Formula	Symmetry	Case	Functional	Remark	Result	observed
CuAl	P2/m	-	DFT (PBEsol)	-	lowest optical phonon at the zone centre (negative if imaginary) 98.67 cm⁻¹	-
ordered In0.75Ga0.25As	P-43m	cell parameters taken from In3GaSb4	DFT-LDA	doubtful	lowest optical phonon at the zone centre (negative if imaginary) 63.62 cm⁻¹	-
PdAgSn2	P-3m1	-	DFT (PBEsol)	-	lowest optical phonon at the zone centre (negative if imaginary) 91.79 cm⁻¹; resistivity from phonons at 300 K (in the basal plane) 10.05 μΩ cm; resistivity from phonons at 300 K (along c) 16.49 μΩ cm; electron-phonon coupling constant λ 0.443; electrons' mean free path at 300 K 9.840 nm	-
alpha-magnesium	-	+4.5% equibiaxial strain in (10-10), other strain components zero	PBE+rVV10L	-	lowest optical phonon at the zone centre (negative if imaginary) 105.2 cm⁻¹	-
zinc-blende aluminum phosphide	F-43m	biaxially strained by -0.8% in the (110) plane	WC	-	lowest optical phonon at the zone centre (negative if imaginary) 439.1 cm⁻¹	-
LiHgAs	F-43m	-	PET-OMat-S (machine-learned potential)	-	lowest optical phonon at the zone centre (negative if imaginary) 106.2 cm⁻¹	-
ordered Mg0.5Zn0.5O	R-3m	+0.8% [1-100] uniaxial strain	rigid-ion Morse (force field)	-	lowest optical phonon at the zone centre (negative if imaginary) 189.2 cm⁻¹	-
cubic lanthanum dihydride	-	+1% equibiaxial strain in (001), other strain components zero	PET-MAD-S 1.6 (machine-learned potential)	-	lowest optical phonon at the zone centre (negative if imaginary) 769.1 cm⁻¹	-
ordered Mg0.25Zn0.75O	R3m	-	DFT (PBEsol)	-	lowest optical phonon at the zone centre (negative if imaginary) 69.06 cm⁻¹	-
LaCo2B2	I4/mmm	-	DFT (PBEsol)	-	lowest optical phonon at the zone centre (negative if imaginary) 126.3 cm⁻¹; resistivity from phonons at 300 K (in the basal plane) 25.08 μΩ cm; resistivity from phonons at 300 K (along c) 15.73 μΩ cm; electron-phonon coupling constant λ 0.326; electrons' mean free path at 300 K 7.254 nm	resistivity = 70 μΩ cm (polycrystal, 300 K, DC four-probe)
HfTiNbN3	I4mm	-	PET-MAD-S 1.6 (machine-learned potential)	-	lowest optical phonon at the zone centre (negative if imaginary) 105.2 cm⁻¹	-
NaN3	R-3m	at 2.5 GPa	DFT (PBEsol)	-	lowest optical phonon at the zone centre (negative if imaginary) 136.9 cm⁻¹	-
TaTiSi	P3m1	-	PET-OMAD-S (machine-learned potential)	-	lowest optical phonon at the zone centre (negative if imaginary) 145.9 cm⁻¹	-
rutile MgF2	P42/mnm	-	DFT (PBEsol)	-	lowest optical phonon at the zone centre (negative if imaginary) 76.03 cm⁻¹; mean lattice thermal conductivity at 300 K 19.85 W/(m K); lattice thermal conductivity across the c axis at 300 K 16.48 W/(m K); lattice thermal conductivity along the c axis at 300 K 26.58 W/(m K); mean lattice thermal conductivity at 300 K with a single isotope of each element 20.12 W/(m K)	thermal conductivity = 0.151 W/(cm K) (293 K), thermal conductivity = 21 W/(m K) (single crystal, in the basal plane), thermal conductivity = 0.21 W/(cm K) (single crystal, along c, at 273 or 293 K)
AgCuAl2	P3m1	-	r2SCAN meta-GGA	-	lowest optical phonon at the zone centre (negative if imaginary) 71.08 cm⁻¹	-
half-Heusler titanium nickel tin	F-43m	-	DFT (PBE)	-	lowest optical phonon at the zone centre (negative if imaginary) 221.8 cm⁻¹	-
nickel monoaluminide	P4/mmm	cell parameters taken from TiAl	DFT-LDA	-	lowest optical phonon at the zone centre (negative if imaginary) 28.51 cm⁻¹	-
Al3AsSb2	P3m1	-	PET-OMat-S (machine-learned potential)	-	lowest optical phonon at the zone centre (negative if imaginary) 45.36 cm⁻¹	-
dolomite CaMgC2O6	R-3	biaxially strained by -1% in the (0001) plane	DFT (PBEsol)	-	lowest optical phonon at the zone centre (negative if imaginary) 143.2 cm⁻¹; mean lattice thermal conductivity at 300 K 7.025 W/(m K); lattice thermal conductivity across the c axis at 300 K 7.473 W/(m K); lattice thermal conductivity along the c axis at 300 K 6.127 W/(m K); mean lattice thermal conductivity at 300 K with a single isotope of each element 7.069 W/(m K)	CaMgC2O6 (R-3): thermal conductivity = 5.1 W/(m K) (polycrystal, 308 K, measured on a machined disk); unstrained CaMgC2O6 (dolomite, R-3): thermal conductivity = 4.7 W/(m K) (single crystal, in the basal plane, 298 K), thermal conductivity = 4.3 W/(m K) (single crystal, along c, 298 K)
AlZrC2	R-3m	-	r2SCAN meta-GGA	-	lowest optical phonon at the zone centre (negative if imaginary) 181.4 cm⁻¹	-
half-Heusler NbRuSb	F-43m	-	r2SCAN meta-GGA	-	lowest optical phonon at the zone centre (negative if imaginary) 187.3 cm⁻¹	-
zinc-blende ZnS	F-43m	-2.4% biaxial strain in the (001) plane	DFT-LDA	-	lowest optical phonon at the zone centre (negative if imaginary) 301.9 cm⁻¹	-
YP6	Pm-3m	-	DFT (PBEsol)	-	lowest optical phonon at the zone centre (negative if imaginary) -171.6 cm⁻¹	-
NbWCo6	P-6m2	-	r2SCAN meta-GGA	-	lowest optical phonon at the zone centre (negative if imaginary) 121.6 cm⁻¹	-
TiMoN	I41md	-	PET-OMat-S (machine-learned potential)	-	lowest optical phonon at the zone centre (negative if imaginary) 121.0 cm⁻¹	-
MgSnN2	R3m	-	PET-OMAD-S (machine-learned potential)	-	lowest optical phonon at the zone centre (negative if imaginary) 123.3 cm⁻¹	-
Ge3C	P-4m2	-	GFN1-xTB (tight binding)	-	lowest optical phonon at the zone centre (negative if imaginary) 77.81 cm⁻¹	-
CdGeN2	R-3m	-	PET-MAD-S 1.6+D3(BJ) (machine-learned potential)	-	lowest optical phonon at the zone centre (negative if imaginary) 109.9 cm⁻¹	-
rock-salt sodium bromide	Fm-3m	+3% [001] uniaxial strain	SevenNet-0 (machine-learned potential)	-	lowest optical phonon at the zone centre (negative if imaginary) 86.83 cm⁻¹	-
CoFe	P-6m2	-	SevenNet-l3i5 (machine-learned potential)	-	lowest optical phonon at the zone centre (negative if imaginary) 134.2 cm⁻¹	-
trigonal selenium	P3221	applied [1-100]–[0001] shear of +6.75%	DFT-LDA	-	lowest optical phonon at the zone centre (negative if imaginary) 122.9 cm⁻¹	-
Ti2CuAl	P3m1	-	DFT (PBEsol)	-	lowest optical phonon at the zone centre (negative if imaginary) 102.5 cm⁻¹	-